formula & symmetry & system & experiment & functional & remark & linear specific heat coefficient γ [mJ/(mol K²)] \\
\hline
Sr2Rh2GeSi & #99 & - & - & PBEsol+DMFT & - & 7.146 \\
Ti8Co5Ir3 & I4/mmm & - & - & PBEsol+DMFT & - & 99.38 \\
YMnPtP2 & I-4m2 & - & - & PBEsol+DMFT & - & 11.060 \\
MoP & P-6m2 & - & Sommerfeld coefficient 2.38 mJ/(mol K²) (from the heat capacity, on a single crystal) & PBEsol+DMFT & - & 2.030 \\
CaNi2Cd & #166 & - & - & PBEsol+DMFT & - & 6.076 \\
SrMoPO2 & P4/mmm & at 12 GPa & - & PBEsol+DMFT & - & 4.355 \\
TiTaNbRh & F-43m & (110) surface, 8.9 Å film & - & PBEsol+DMFT & - & 14.856 \\
IrCoNi2Al4 & #8 & - & - & PBEsol+DMFT & - & 14.496 \\
CoNiInSb & Pmma & +1.5% biaxial strain in the (100) plane & - & PBEsol+DMFT & - & 25.412 \\
LaFe2Ga & #194 & lattice fixed to that of LaFe2Si & - & PBEsol+DMFT & - & 96.64 \\
NaFeSe2 & #119 & - & - & PBEsol+DMFT & not the ground state & 23.576 \\
CoPtCuAl5 (110) & #99 & d_slab = 6.0 Å & - & PBEsol+DMFT & - & 13.960 \\
FePb2 & P42/mnm & - & - & PBEsol+DMFT & not the ground state & 15.372 \\
LaNiO3 & R-3c & (11-20) surface, 10.8 Å film & - & PBEsol+DMFT & - & 11.800 \\
2H-niobium disulfide (NbS2) & #194 & (0001) in-plane biaxial strain of +1.2% & unstrained NbS2 (2H, P63/mmc): Sommerfeld coefficient 18 mJ/(mol K²) (approximate value) & PBEsol+DMFT & - & 8.556 \\
TaMoNiAl9 & #146 & - & - & PBEsol+DMFT & - & 17.68 \\
Co7Ag & #187 & +1.2% [11-20] uniaxial strain & - & PBEsol+DMFT & - & 176.72 \\
HfVS2Se2 & #12 & nanosheet, 2L & - & PBEsol+DMFT & - & 27.564 \\
NbCoNiAl & #216 & under biaxial strain of -1.5% in the (001) plane, other dimensions fixed & - & PBEsol+DMFT & - & 16.608 \\
Co4Si & I4/m & -1.5% uniaxial strain along [001] & - & PBEsol+DMFT & - & 35.430 \\
BaVO2H & #123 & lattice fixed to that of SrVO2H & - & PBEsol+DMFT & - & 30.530 \\
VPtSe4 & #12 & - & - & PBEsol+DMFT & - & 32.976 \\
Hf2NbInC & #123 & - & - & PBEsol+DMFT & - & 6.100 \\
Co2Fe & #15 & - & - & PBEsol+DMFT & - & 32.88 \\